Computed values

compound  space group  system  lab value  functional  remark  result
Pd₄Sr₃Si₄  Immm, No. 71  -  -  r2SCAN  -  volume 20.9 Å³/atom
AlInScN₃  P3m1, No. 156  ε_biax = +2% in the (0001) plane, all other strains zero  -  HSE06  -  calculated Eg (direct) 3.415 eV; energy difference ΔE with respect to the unstrained lattice 14.00 meV atom⁻¹; average in-plane stress (tensile positive) 10.44 GPa
Rh₂SiSb  Pmc2₁, No. 26  -  -  r2SCAN  -  reflectance at 450 nm 49 %; reflectance at 550 nm 51 %; reflectance at 633 nm 48 %; reflectance at 650 nm 48 %
Pd₇Ti  Fm3̄m, No. 225  at 3 gigapascals  -  GFN1-xTB (tight binding)  -  bulk modulus B 160 GPa
AlNi₃B  P6₃/mmc, No. 194  -  -  r2SCAN  -  E_form -0.35 eV/atom
Rb₃PO₄  Pnma, No. 62  -  -  r2SCAN  -  elastic stiffness constant C11 60.0 GPa; elastic stiffness constant C12 27.3 GPa; elastic stiffness constant C13 31.3 GPa; elastic stiffness constant C22 56.1 GPa; elastic stiffness constant C23 26.4 GPa; elastic stiffness constant C33 55.0 GPa
Y4InSnO  Cmcm  -  -  r2SCAN  -  calculated band gap Eg 0.00 eV
SrAl2Se4  Cccm  -  -  r2SCAN  -  bulk modulus B 34 GPa
SnCuIrMg  F4̄3m, No. 216  -  -  r2SCAN  -  L* (CIELAB colour) 68; CIELAB a* -1; CIELAB b* (+ yellow, − blue) -12; CIELAB chroma C* 12
ZrO2  C2/m  -  ZrO2 (phase not stated): formation enthalpy -1097 kJ/mol, or -3.79 eV/atom (298 K)  r2SCAN  -  E_form -3.60 eV/atom
dioptase (CuSiO₃·H₂O)  -  -  -  HSE06  -  maximum absolute local magnetic moment on Cu (atomic-sphere integration) 0.77 μ_B
Sn₃La₅S  P6₃/mcm, No. 193  -  -  r2SCAN  -  total spin magnetization with SOC 0.99 μB per formula unit
monoclinic MoSm₂O₆  -  -  -  r2SCAN  -  elastic stiffness constant C11 188 GPa; elastic stiffness constant C12 68.4 GPa; elastic stiffness constant C13 87.6 GPa; elastic stiffness constant C22 198 GPa; elastic stiffness constant C23 79.2 GPa; elastic stiffness constant C33 230 GPa
Ga₂Cu₃Pt₄  C2/m, No. 12  -  -  r2SCAN  -  Bader volume averaged over Pt sites 17.8 Å³; Bader volume averaged over Cu sites 10.7 Å³; Bader volume averaged over Ga sites 10.3 Å³
tungstenite (WS₂)  P6₃/mmc, No. 194  complex formed by a Cl-for-S substitution and H at an interstitial site  -  HSE06  -  complex binding energy (Fermi level at the valence band maximum, energy released on pairing) -0.28 eV; complex binding energy (Fermi level at the conduction band minimum, energy released on pairing) 0.95 eV; complex binding energy (neutral pair from neutral constituents, energy released on pairing) 1.08 eV
MnBa₂O₄  I4/mmm, No. 139  temp. 600 K  -  r2SCAN+U  -  lattice thermal conductivity 3.0 W/(m·K); phonon thermal conductivity of the isotopically pure crystal 3.0 W/(m·K); polycrystalline lattice thermal conductivity (100 nm grain size) 2.6 W/(m·K); thermal diffusivity due to phonons 1.1 mm²/s; volumetric specific heat at constant volume 2.70 MJ/(m³ K); Cv-weighted anharmonic phonon linewidth as % of frequency 7.3
BaAl4As2O12  I4/m  -  -  r2SCAN  -  energy above the ground-state hull 0.0 meV atom⁻¹; atomisation energy per atom 5.64 eV/atom; calculated density 4.95 g/cm3
In₂₆MoLiP₂₆  F4̄3m, No. 216  (1 1 0) surface plane  -  r2SCAN+rVV10  -  surface energy 0.60 J m-2
tetragonal MoB  -  at 2 gigapascals  MoB (I41/amd) at ambient pressure: volume 10.23 Å³/atom (diffraction)  PET-MAD-S 1.6 (machine-learned potential)  -  volume 10.2 Å³/atom
RuGe  Pm3̄m, No. 221  -  -  r2SCAN  -  plasma frequency 6.52 eV; root-mean-square Fermi velocity 11.2 ×10⁵ m/s; ρ0λ product 13.4 ×10⁻¹⁶ Ω m²
InBiCl6  P312  -  -  rVV10  -  softest optical mode frequency at q = 0 (negative if unstable) 29.75 1/cm
C₁₁H₁₁IN₂O₂  P1̄, No. 2  -  -  r2SCAN+rVV10  -  electron band mass 6.20 m_e
AlNb₅As₂  I4/mcm, No. 140  -  -  r2SCAN  -  Nb 4d partial density of states at the Fermi level per eV per Nb atom 0.64; Al 3p partial density of states at the Fermi level per eV per Al atom 0.14; As 4s partial density of states at the Fermi level per eV per As atom 0.011; As 4p partial density of states at the Fermi level per eV per As atom 0.089
amorphous Ag₁₃P₉Te₇₃Se₅  -  -  -  r2SCAN+rVV10  a learned potential made the glass  mass density (ρ) 5.991 g/cm3; Young's modulus E 24.532 GPa; mean coordination number 3.070; bond length (mean) 2.791 Å; E_form 0.106 eV/atom
BaAl2Si2O8  C2/c  at 600 K  -  r2SCAN  -  third-order anharmonic force in classically sampled thermal configurations as a percent of the harmonic force 19; percentage contribution of four-phonon processes to the scattering of heat-carrying phonons 21; off-diagonal contribution to lattice thermal conductivity in percent 58
Ru₂Sm₂Ce  C2/c, No. 15  (2 2 1) surface plane  -  r2SCAN  -  E_vac − EF 2.87 eV
Sn₃Rh₄P  Pm, No. 6  -  -  r2SCAN  -  principal component of the electric field gradient at the phosphorus site -3.42 ×10²¹ V/m²; η of the EFG at P 0.86
Tb2MgGe2  P4/mbm  -  -  HSE06  -  intrinsic carrier concentration ni at T = 300 K 1e+21 per cm³; intrinsic carrier concentration ni at T = 600 K 1.1e+21 per cm³; intrinsic carrier concentration ni at T = 900 K 1.1e+21 per cm³
amorphous 54.8HfO₂–26.9ZrO₂–7.5Al₂O₃–10.8TiO₂ (mol%)  -  -  -  r2SCAN+rVV10  a learned potential made the glass; this method failed its lab check; its conductivities tend to be low  κAF(100 K) 0.412 W/(m·K); κAF(150 K) 0.593 W/(m·K); κAF(200 K) 0.733 W/(m·K); κAF(250 K) 0.836 W/(m·K); κAF(400 K) 1.00 W/(m·K); κAF(500 K) 1.06 W/(m·K)
Yb₂CoS₂O₁₄Te₂  P1̄, No. 2  -  -  r2SCAN+U  -  μ_Yb -0.93 μ_B; μ_Co 2.60 μ_B
AlAu₆Ge  I4/mmm, No. 139  -  -  r2SCAN  -  principal component of the electric field gradient at the aluminum site -1.82 ×10²¹ V/m²; η of the EFG at Al 0.00; magnitude of CQ(Al) 6.47 MHz; highest nuclear quadrupole resonance frequency of aluminum 1.94 MHz; principal component of the electric field gradient at the germanium site -6.12 ×10²¹ V/m²; η of the EFG at Ge 0.00
Ga₉Pt₃Y₂  C2/c, No. 15  -  -  r2SCAN  -  n(Ga 4p) per atom summed over filled states 2.1; mean energy of the filled gallium 4p states measured from the Fermi level -4.82 eV